Computed values

| formula | symmetry | case | theory | remark | result | measured |
|---|---|---|---|---|---|---|
| Se in place of Si at the interface of NiSi(010) on Si(001) | - | 1.69×10¹⁴ per cm² | r²SCAN | a lone dopant may differ; an idealized interface; this method failed its lab check | energy relative to the main interface site (in place of Si, in the interior of NiSi) 1.40 eV | - |
| Mg2ZnBi2 | P3m1 | - | r2SCAN+rVV10 | has imaginary modes; may be too low, without LO-TO splitting | highest phonon frequency 257 cm-1 | - |
| AgPd3Te6 | R3 | - | r2SCAN+rVV10 | - | absorption of a small sphere in water (400 to 700 nm) 20 μm²/μm³; absorption of a small sphere in water (700 to 1350 nm) 4.5 μm²/μm³ | - |
| Au2MgPd | P4/mmm | - | r²SCAN | - | plasma frequency 5.79 eV; rms Fermi velocity 10.7 ×10⁵ m/s; resistivity times mean free path 16.6 ×10⁻¹⁶ Ω m²; lowest plasma frequency 4.30 eV; highest plasma frequency 6.41 eV; resistivity times mean free path along best axis 13.8 ×10⁻¹⁶ Ω m² | - |
| CHgN2 | P2_1/c | -3% equibiaxial strain in (010) | rVV10 | - | lowest optical phonon at the zone centre (negative if imaginary) 29.84 cm⁻¹ | - |
| Y6Sn2TeSe3 | C2/m | - | r2SCAN+rVV10 | - | absorption of a small sphere in water (400 to 700 nm) 18 μm²/μm³; absorption of a small sphere in water (700 to 1350 nm) 10 μm²/μm³ | - |
| NaSc8HfW3C9F6 | Cm | - | r²SCAN | - | energy of formation -1.68 eV/atom | - |
| Al2Te6Zn3 | R3 | - | r2SCAN and r2SCAN+rVV10 | - | refractive indices for light polarised (across c) 2.703; refractive indices for light polarised (along c) 2.744 | - |
| C6H9BBr3P | P2_1/c | - | r2SCAN+rVV10 | - | field gradient Vzz (B) -0.90 ×10²¹ V/m²; field gradient's asymmetry (B) 0.04; quadrupole coupling size (B) 0.885 MHz; highest NQR line (B) 0.443 MHz; field gradient Vzz (P) -4.66 ×10²¹ V/m²; field gradient's asymmetry (P) 0.01 | - |
| IrMg | Pm-3m | - | r²SCAN | - | interband ε2 (3 eV) 8.3; interband ε2 (5 eV) 4.9 | - |
| BCZr2 | Cmcm | - | r²SCAN | - | states at the Fermi level 0.33 per eV per atom | - |
| ScNbO4 | Cmmm | -0.8% uniaxial strain along [100] | GW (G₀W₀@r2SCAN) | - | calculated smallest direct gap 3.743 eV | unstrained ScNbO4 (monoclinic wolframite-type, P2/c): band gap = 4.8 eV (powder, UV-vis diffuse reflectance) |
| monoclinic HfSe3(001) with an α-Ga(001) overlayer | - | - | r2SCAN+rVV10 | - | shortest distance across 2.63 Å; interface dipole -0.858 eV | - |
| Pnma LaYO3(110) on P-4m2 AlInP2(100) [zincblende (110)], fit 2 | - | - | r2SCAN+rVV10 | - | work of separation 1.41 J/m²; shortest distance across 1.75 Å; interface dipole -2.49 eV | - |
| CaLaYAg | P4mm | (110) surface, 7.7 Å film | GAM | doubtful: it includes the strain energy of another functional's geometry | surface energy 0.82 J/m2 | - |
| cubic MgAl2O4(100) with a spinel ZnCr2O4(100) overlayer | - | - | r2SCAN+rVV10 | - | shortest distance across 1.89 Å | - |
| Ge8HHf8Sb8 | Pmm2 | spin-unpolarized | r2SCAN+rVV10 | - | calculated band gap 0.00 eV | - |
| Ag3F | P2_1/m | - | r²SCAN | metallic, and in good metals electrons carry most of the heat | bulk over shear modulus 4.60; longitudinal sound speed 3.56 km/s; transverse sound speed 1.46 km/s; mean sound speed 1.65 km/s; Debye temperature 197 K; minimum lattice thermal conductivity 0.58 W/(m K) | - |
| ScSnSbS5 | P21/m | - | PET-MAD, harmonic, on a structure that the potential relaxed and DFT didn't | - | lowest optical phonon at Γ (negative if imaginary) by a learned potential 15 cm⁻¹; highest phonon at Γ without the LO shift by a learned potential 359 cm⁻¹; lowest phonon among the waves that double the cell (negative if imaginary) by a learned potential 7 cm⁻¹; most imaginary phonon (negative, or 0 if there is none) by a learned potential 0 cm⁻¹; top of the phonon spectrum by a learned potential 368 cm⁻¹; mean phonon frequency by a learned potential 200 cm⁻¹ | - |
| RbSrSbCl6 | P312 | - | r2SCAN0 | - | calculated band gap 5.35 eV | - |
| MgSb2Se4 | Cmc2_1 | (023) surface plane | r2SCAN+rVV10 | - | surface energy 0.33 J/m2 | - |
| F6HfMg | Fm-3m | - | HSE06+BSE | - | binding energy of the lowest direct exciton 3.632 eV; energy of the lowest bright exciton 7.061 eV; refractive index at 589 nm with excitons 1.474 | - |
| AlBa2S4 | P-1 | (010) surface plane, Ba-terminated, with Ba and 3 S beneath | r2SCAN+rVV10 | - | surface energy 0.43 J/m2 | - |
| BGaN2 | P3m1 | -2% equibiaxial strain in (0001) | SCAN | - | mean electron mass 0.37 m_e | - |
| AuGa4PtY2 | Amm2 | - | r²SCAN | - | mean Bader basin volume (Y) 15.3 Å³; mean Bader basin volume (Pt) 24.9 Å³; mean Bader basin volume (Au) 24.7 Å³; mean Bader basin volume (Ga) 17.1 Å³ | - |
| Al3Ga4N5P2 | Cm | neutral v_Al defect (site 1 of 3), 28-atom supercell | B1WC | doubtful: the moment doesn't fit the electron count, so bands are partly filled on this k-mesh | net spin moment of the cell 0.500 μB; largest spin moment on one atom 0.088 μB | - |
| MgTi | Cmme | - | r²SCAN | - | interband ε2 (3 eV) 14; interband ε2 (5 eV) 6.1 | - |
| Y4As3S | I4/mmm | - | r²SCAN | - | electrons per atom (filled shells, Y 4d) 2.0; electrons per atom (filled shells, As 4s) 1.5; band centre from the Fermi level (filled shells, As 4s) -11.19 eV; electrons per atom (filled shells, As 4p) 4.0; band centre from the Fermi level (filled shells, As 4p) -3.09 eV; electrons per atom (filled shells, S 3p) 4.7 | - |
| CdHg2MgTe4 | I-42m | small electron polaron | r2SCAN+rVV10 | no self-trapped carrier was found | trapping energy 0.00 eV | - |
| double perovskite Ca2FeIrO6 | - | - | r2SCAN+U | - | largest spin moment within a sphere 3.91 μB; best other order less best altermagnet -20 meV per magnetic atom | - |
| ordered CdS0.75Te0.25 | Pmn2_1 | - | TM | doubtful: it includes the strain energy of another functional's geometry | energy of formation -0.52 eV/atom | - |
| LiO3Os | R-3c | - | r²SCAN | - | bulk modulus 188 GPa | - |